Computed values

crystal; space group; case; method; remark; result; observed
Pd3V2; I4/mmm; -; r2SCAN; -; "states at the Fermi level per eV per atom of its element (V 3d) 1.64; states at the Fermi level per eV per atom of its element (Pd 4d) 0.45"; -
N2NbOY; Pmc2_1; -; r2SCAN; -; "energy above hull 59 meV/atom; cohesive energy 6.70 eV/atom; density 6.04 g/cm³"; -
Al2AsIn2P2Sb; P1; -; SOGGA; -; electron effective mass 0.11 m_e; -
BaGa2SnZn; Imm2; 119Sn Mössbauer spectrum; r2SCAN; -; "isomer shift against CaSnO3 or SnO2 (Sn) 2.12 mm/s; quadrupole splitting (Sn) 1.27 mm/s; field gradient Vzz (Sn) -15.0 ×10²¹ V/m²; field gradient's asymmetry (Sn) 0.35"; -
BaClHO; Pnma; neutral chlorine vacancy, 32-atom simulation cell; PBEsol; -; "net spin moment of the cell 1 μB; largest spin moment on one atom 0.027 μB"; -
Cu2GaInS4; I-42m; holes; HSE06 + SOC; -; "highest power factor over relaxation time (300 K) 16 ×10¹⁰ W/(m K² s); highest power factor over relaxation time (600 K) 45 ×10¹⁰ W/(m K² s); highest power factor over relaxation time (900 K) 78 ×10¹⁰ W/(m K² s)"; -
Cu2Ge2Sr; I4/mmm; -; r2SCAN; -; "rms displacement along one axis at 298 K (Sr) 0.083 Å; rms displacement along one axis at 298 K (Cu) 0.108 Å; rms displacement along one axis at 298 K (Ge) 0.090 Å"; -
δ′-Ti2N; I41/amd; Mo substituting for Ti, 1 in 20; HSE06; -; substitution energy 1.57 eV; -
CsCl-type CsF; -; -; r2SCAN+rVV10; -; volume 23.3 Å³/atom; CsF (Fm-3m): volume = 27.11 Å³/atom (diffraction)
Ta2W8Zr; C2/m; -; PET-MAD-S 1.6 (machine-learned potential); -; formation energy -0.02 eV/atom; -
Ru2Sn3Ti3; P-62m; -; r2SCAN; metallic, and in good metals electrons carry most of the heat; "bulk over shear modulus 2.13; longitudinal sound speed 5.30 km/s; transverse sound speed 2.85 km/s; mean sound speed 3.18 km/s; Debye temperature 363 K; minimum lattice thermal conductivity 0.90 W/(m K)"; -
InSnSb2; R-3m; -; r2SCAN+rVV10; -; "absorption of a small sphere in water (400 to 700 nm) 7.2 μm²/μm³; absorption of a small sphere in water (700 to 1350 nm) 2.6 μm²/μm³"; -
CuRu2Sc4Sn; R-3m; 119Sn Mössbauer spectrum; r2SCAN; -; "isomer shift against CaSnO3 or SnO2 (Sn) 1.72 mm/s; quadrupole splitting (Sn) 0.00 mm/s; field gradient Vzz (Sn) 0.01 ×10²¹ V/m²; field gradient's asymmetry (Sn) 0.00"; -
Co2IrTi; P4/mmm; -; r2SCAN; -; "site moments (Ti) -0.45 μB; site moments (Co) 1.67 μB; site moments (Ir) 0.25 μB"; -
CaMn0.5Ti0.5O3; Pnma; random alloy; r2SCAN+U; -; mean sizes of spin moments in atomic spheres (Mn) 2.56 μB; -
monoclinic HfO2; -; complex formed by yttrium substituting for hafnium and tantalum substituting for hafnium; PBE0; -; "binding energy (positive if they attract) (Ta_Hf(+1) + Y_Hf(0) → Ta_Hf–Y_Hf(+1)) 0.13 eV; binding energy (positive if they attract) (Ta_Hf(+1) + Y_Hf(-1) → Ta_Hf–Y_Hf(0)) 0.31 eV; binding energy (positive if they attract) (Ta_Hf(0) + Y_Hf(-1) → Ta_Hf–Y_Hf(-1)) 0.08 eV; binding energy (positive if they attract) (Ta_Hf(-1) + Y_Hf(-1) → Ta_Hf–Y_Hf(-2)) -0.13 eV"; -
F2OS; Pca2_1; -; HSE06+D3; -; volume 17.4 Å³/atom; -
ordered In1.5Ga0.5O3; Ia-3; germanium in an interstitial position; the study of a defect (r2SCAN, against HSE06's band edges); -; "defect's formation energy in mid-gap, under the growth that favours it -0.14 eV; interstitial's formation energy in mid-gap, from its element -0.14 eV"; -
scheelite LuO4P; -; -; r2SCAN shifted to the HSE06 gap; -; "refractive index at long wavelengths 1.82; electronic permittivity 3.32; refractive index at 589 nm 1.84; birefringence at long wavelengths 0.014; birefringence at 589 nm 0.015; Abbe number 77"; LuO4P (I41/amd): refractive index = 1.855 (at 589 nm, along c)
MgPTe3; R-3; -; r2SCAN+rVV10; -; electron effective mass 0.71 m_e; -
H3P11; Cm; -; r2SCAN+rVV10; -; "nearest neighbours (P–H) 1.42 Å; nearest neighbours (P–P) 2.20 Å"; -
ErN3O9; P2_1/c; -; r2SCAN+rVV10; -; "nearest neighbours (N–O) 1.22 Å; nearest neighbours (Er–O) 2.29 Å"; -
CSi11; Pmm2; -; HLE17; -; theoretical band gap 0.48 eV; -
Al4FeIr2; R-3m; -; r2SCAN; -; formation energy -0.74 eV/atom; -
Br4HgInLi; C2/m; -; r2SCAN+rVV10; -; "field gradient Vzz (Li) 0.037 ×10²¹ V/m²; quadrupole coupling size (Li) 0.036 MHz; highest NQR line (Li) 0.018 MHz; field gradient Vzz (In) 2.03 ×10²¹ V/m²; field gradient's asymmetry (In) 0.35"; -
AgI4Sc; P2/m; -; HSE06; -; "theoretical least direct gap 1.87 eV; theoretical band gap with spin-orbit coupling 1.78 eV; theoretical least direct gap with spin-orbit coupling 1.78 eV"; -
Zr4TlC2; Cmcm; (001) surface; r2SCAN; -; surface energy 1.66 J/m2; -
InLaTe2; R3m; -; r2SCAN+rVV10 shifted to the HSE06 gap; -; "theoretical onset above band gap 1.08 eV; onset of direct absorption at 10 per μm 1.96 eV; direct absorption at 589 nm 15 per μm; efficiency of an ideal solar cell 0.5 μm thick by direct absorption 7.7 %"; -
Cu2Ga2SeTe3 (11-1) surface; C2; CuGaTeSe termination above GaTe, from the bulk band edges; HSE06; -; surface ionization energy 5.29 eV; -
ScIrGa; Pnma; -; r2SCAN; metallic, and in good metals electrons carry most of the heat; "bulk over shear modulus 4.14; longitudinal sound speed 4.40 km/s; transverse sound speed 1.88 km/s; mean sound speed 2.13 km/s; Debye temperature 246 K; minimum lattice thermal conductivity 0.69 W/(m K)"; -
Au4MgPd4; I4/mmm; -; r2SCAN; -; "elastic constant (C11) 238 GPa; elastic constant (C12) 101 GPa; elastic constant (C13) 134 GPa; elastic constant (C33) 192 GPa; elastic constant (C44) 60.3 GPa; elastic constant (C66) 30.3 GPa"; -
InNb5Ta4; P4/mmm; -; r2SCAN; -; "elastic constant (C11) 254 GPa; elastic constant (C12) 136 GPa; elastic constant (C13) 142 GPa; elastic constant (C33) 221 GPa; elastic constant (C44) 41.2 GPa; elastic constant (C66) 64.5 GPa"; -